orthorhombic CaCl2 (space group Pnnm) | PBEsol (remark: doubtful) | Poisson's ratio (Hill average): 0.243
rock-salt YSb (space group Fm-3m) | PBEsol | Poisson's ratio (Hill average): 0.264 | longitudinal speed of sound in a polycrystal: 4.325 km/s | transverse speed of sound in a polycrystal: 2.450 km/s | elastic Debye temperature: 265.1 K
cubic diamond (C), under 8 GPa | PBEsol | Poisson's ratio (Hill average): 0.090 | longitudinal speed of sound in a polycrystal: 18.26 km/s | transverse speed of sound in a polycrystal: 12.26 km/s | elastic Debye temperature: 2254 K [expt.: C (Fd-3m) at ambient pressure: transverse speed of sound 12.35 km/s (295 K, Voigt-Reuss-Hill average of measured elastic constants); C (diamond, Fd-3m) at ambient pressure: Poisson's ratio 0.07 (298 K), longitudinal speed of sound 18000 m/s (average value), Debye temperature 1860 K (approximate value)]
cubic hafnium platinum silicide HfPtSi (space group F-43m) | RPBE | Poisson's ratio (Hill average): 0.320 | longitudinal speed of sound in a polycrystal: 4.542 km/s | transverse speed of sound in a polycrystal: 2.335 km/s | elastic Debye temperature: 290.3 K
cubic CdS (space group F-43m), biaxially strained by -1.5% in the (111) plane | PBEsol | Poisson's ratio (Hill average): 0.382 | longitudinal speed of sound in a polycrystal: 4.236 km/s | transverse speed of sound in a polycrystal: 1.849 km/s | elastic Debye temperature: 214.2 K [expt.: unstrained CdS (P63mc): longitudinal speed of sound 4.5 km/s (300 K); unstrained CdS (hexagonal, P63mc): Poisson's ratio 0.38 (293 K, polycrystal average from single-crystal data); unstrained CdS (hexagonal, point group 6mm, P63mc): transverse speed of sound 1800 m/s (single crystal, shear mode); unstrained CdS (wurtzite, P63mc): Debye temperature 219 K (0 K)]
cubic KZnF3 | PBEsol | Poisson's ratio (Hill average): 0.302 | longitudinal speed of sound in a polycrystal: 5.676 km/s | transverse speed of sound in a polycrystal: 3.021 km/s | elastic Debye temperature: 423.5 K [expt.: Poisson's ratio 0.289 (cubic perovskite, 295 K, Hill average of measured single-crystal elastic constants, ultrasonic pulse), longitudinal speed of sound 5.733 km/s (perovskite, 295 K, Hill average of measured single-crystal constants, ultrasonic pulse), transverse speed of sound 3.121 km/s (cubic perovskite, 295 K, isotropic Hill average of measured single-crystal elastic constants, ultrasonic pulse), Debye temperature 437.3 K (cubic perovskite, 295 K, from elastic constants, from Hill-average sound velocities, ultrasonic pulse)]
cubic BAs (space group F-43m), at 8 GPa | PBEsol | Poisson's ratio (Hill average): 0.182 | longitudinal speed of sound in a polycrystal: 8.034 km/s | transverse speed of sound in a polycrystal: 5.007 km/s | elastic Debye temperature: 700.8 K [expt.: BAs (cubic, F-43m) at ambient pressure: Poisson's ratio 0.22; BAs (zincblende, F-43m) at ambient pressure: Debye temperature 800 K]
antifluorite Mg2Ge (space group Fm-3m) | PBE | Poisson's ratio (Hill average): 0.168 | longitudinal speed of sound in a polycrystal: 5.934 km/s | transverse speed of sound in a polycrystal: 3.749 km/s | elastic Debye temperature: 438.4 K [expt.: Debye temperature 363 K (300 K)]
diamond cubic Si (space group Fd-3m), under 4 GPa | PBE | Poisson's ratio (Hill average): 0.248 | longitudinal speed of sound in a polycrystal: 8.965 km/s | transverse speed of sound in a polycrystal: 5.190 km/s | elastic Debye temperature: 635.9 K [expt.: Si (Fd-3m) at ambient pressure: longitudinal speed of sound 8.929 km/s (298 K, quasi-isotropic), transverse speed of sound 5.41 km/s; Si (cubic, Fd-3m) at ambient pressure: Debye temperature 645 K (single crystal); Si (diamond, Fd-3m) at ambient pressure: Poisson's ratio 0.22 (single crystal)]
antifluorite Li2S (space group Fm-3m), at 10 GPa | PBE | Poisson's ratio (Hill average): 0.273 | longitudinal speed of sound in a polycrystal: 8.226 km/s | transverse speed of sound in a polycrystal: 4.601 km/s | elastic Debye temperature: 647.6 K
TiFe (space group Pm-3m) | PET-OMAD-S (machine-learned potential) | Poisson's ratio (Hill average): 0.294 | longitudinal speed of sound in a polycrystal: 6.618 km/s | transverse speed of sound in a polycrystal: 3.576 km/s | elastic Debye temperature: 513.3 K [expt.: Debye temperature 529 K (CsCl type, Mossbauer lattice temperature from 78-295 K slope, bare Fe atom mass assumed, 57Fe Mossbauer recoil-free fraction)]
TiMo3 (space group Cmmm) | r2SCAN | Poisson's ratio (Hill average): 0.312 | longitudinal speed of sound in a polycrystal: 6.319 km/s | transverse speed of sound in a polycrystal: 3.303 km/s | elastic Debye temperature: 439.1 K
cubic tantalum indium carbide Ta3InC (space group Pm-3m) | LDA | Poisson's ratio (Hill average): 0.455 | longitudinal speed of sound in a polycrystal: 4.198 km/s | transverse speed of sound in a polycrystal: 1.208 km/s | elastic Debye temperature: 164.2 K
cubic palladium selenide PdSe2 (space group Pa-3) | PBE | Poisson's ratio (Hill average): 0.404 | longitudinal speed of sound in a polycrystal: 3.875 km/s | transverse speed of sound in a polycrystal: 1.554 km/s | elastic Debye temperature: 191.4 K
B1 ScP | LDA | Poisson's ratio (Hill average): 0.240 | longitudinal speed of sound in a polycrystal: 7.523 km/s | transverse speed of sound in a polycrystal: 4.400 km/s | elastic Debye temperature: 557.7 K
rock-salt CaTe | LDA | Poisson's ratio (Hill average): 0.241 | longitudinal speed of sound in a polycrystal: 4.198 km/s | transverse speed of sound in a polycrystal: 2.452 km/s | elastic Debye temperature: 260.8 K
rock-salt PbTe | LDA | Poisson's ratio (Hill average): 0.249 | longitudinal speed of sound in a polycrystal: 3.219 km/s | transverse speed of sound in a polycrystal: 1.862 km/s | elastic Debye temperature: 193.1 K [expt.: Poisson's ratio 0.26, longitudinal speed of sound 2900 m/s (NaCl type), transverse speed of sound 1600 m/s, or 1.6 km/s (NaCl type), Debye temperature 125 K (cubic, single crystal)]
tetragonal scandium aluminum nitride ScAlN2 (space group P4/mmm), [110] axis strained uniaxially by +2.4% | PBEsol | Poisson's ratio (Hill average): 0.184 | longitudinal speed of sound in a polycrystal: 10.35 km/s | transverse speed of sound in a polycrystal: 6.435 km/s | elastic Debye temperature: 978.5 K
orthorhombic Ti-Ta-Cu compound TiTaCu2 (space group Pmmm) | PBEsol | Poisson's ratio (Hill average): 0.353 | longitudinal speed of sound in a polycrystal: 4.779 km/s | transverse speed of sound in a polycrystal: 2.275 km/s | elastic Debye temperature: 315.5 K
antifluorite Na2Se (space group Fm-3m) | PBEsol | Poisson's ratio (Hill average): 0.248 | longitudinal speed of sound in a polycrystal: 4.131 km/s | transverse speed of sound in a polycrystal: 2.391 km/s | elastic Debye temperature: 266.8 K
rock-salt MgTe | PBEsol | Poisson's ratio (Hill average): 0.230 | longitudinal speed of sound in a polycrystal: 4.394 km/s | transverse speed of sound in a polycrystal: 2.602 km/s | elastic Debye temperature: 290.5 K
alpha′-Ag3In, under 7.5 GPa | PBEsol | Poisson's ratio (Hill average): 0.384 | longitudinal speed of sound in a polycrystal: 4.224 km/s | transverse speed of sound in a polycrystal: 1.833 km/s | elastic Debye temperature: 241.3 K
cubic potassium tungsten chloride K2WCl6 (space group Fm-3m) | PBE | Poisson's ratio (Hill average): 0.298 | longitudinal speed of sound in a polycrystal: 2.558 km/s | transverse speed of sound in a polycrystal: 1.371 km/s | elastic Debye temperature: 150.7 K
rock-salt SrS, [001] axis strained uniaxially by +0.5% | PBEsol | Poisson's ratio (Hill average): 0.231 | longitudinal speed of sound in a polycrystal: 5.137 km/s | transverse speed of sound in a polycrystal: 3.038 km/s | elastic Debye temperature: 335.3 K
NaCl-type CsF | PBEsol | Poisson's ratio (Hill average): 0.318 | longitudinal speed of sound in a polycrystal: 2.883 km/s | transverse speed of sound in a polycrystal: 1.488 km/s | elastic Debye temperature: 166.9 K [expt.: Poisson's ratio 0.318 (Voigt-Reuss-Hill average of Haussühl's measured elastic constants), Debye temperature 245 K (from measurements near half the Debye temperature)]
tetragonal magnesium zinc oxide MgZnO2 (space group P-4m2), biaxially strained by +1.6% in the (100) plane | PBEsol | Poisson's ratio (Hill average): 0.342 | longitudinal speed of sound in a polycrystal: 6.555 km/s | transverse speed of sound in a polycrystal: 3.211 km/s | elastic Debye temperature: 468.7 K
CaF2 (space group Fm-3m), at 4 GPa | PBE | Poisson's ratio (Hill average): 0.308 | longitudinal speed of sound in a polycrystal: 6.861 km/s | transverse speed of sound in a polycrystal: 3.615 km/s | elastic Debye temperature: 507.2 K [expt.: CaF2 (Fm-3m) at ambient pressure: longitudinal speed of sound 6.696 km/s (273.1 K, Hill average of single-crystal constants), transverse speed of sound 3.64 km/s (isotropic average), Debye temperature 470 K (calorimetric, Debye fit near T = 0.3 theta); CaF2 (fluorite, Fm-3m) at ambient pressure: Poisson's ratio 0.28]
rock-salt TiC (space group Fm-3m), at 12 GPa | PBEsol | Poisson's ratio (Hill average): 0.229 | longitudinal speed of sound in a polycrystal: 10.65 km/s | transverse speed of sound in a polycrystal: 6.311 km/s | elastic Debye temperature: 983.0 K [expt.: TiC (Fm-3m) at ambient pressure: Poisson's ratio 0.189, longitudinal speed of sound 10.12 km/s (ceramic, ultrasonic pulse-echo), transverse speed of sound 6.1 km/s (ceramic, 96% dense, pulse-echo ultrasonic), Debye temperature 923 K]
NiAsS (space group P213) | PBEsol | Poisson's ratio (Hill average): 0.277 | longitudinal speed of sound in a polycrystal: 5.952 km/s | transverse speed of sound in a polycrystal: 3.307 km/s | elastic Debye temperature: 447.4 K
B1 InN | PET-OMAD-S (machine-learned potential) | Poisson's ratio (Hill average): 0.257 | longitudinal speed of sound in a polycrystal: 5.988 km/s | transverse speed of sound in a polycrystal: 3.424 km/s | elastic Debye temperature: 487.1 K [expt.: InN (wurtzite, P63mc): Debye temperature 660 K (calorimetric, calorimetry)]
rock-salt YAs (space group Fm-3m) | r2SCAN | Poisson's ratio (Hill average): 0.215 | longitudinal speed of sound in a polycrystal: 5.362 km/s | transverse speed of sound in a polycrystal: 3.230 km/s | elastic Debye temperature: 365.1 K
galena (PbS) (space group Fm-3m) | PBEsol | Poisson's ratio (Hill average): 0.268 | longitudinal speed of sound in a polycrystal: 3.678 km/s | transverse speed of sound in a polycrystal: 2.072 km/s | elastic Debye temperature: 232.5 K [expt.: Poisson's ratio 0.276 (isotropic average of measured elastic constants), longitudinal speed of sound 3.75 km/s (298 K), transverse speed of sound 1910 m/s (NaCl type), Debye temperature 225 K (cubic NaCl, calorimetric, three-dimensional Debye fit, 50 K to room temperature)]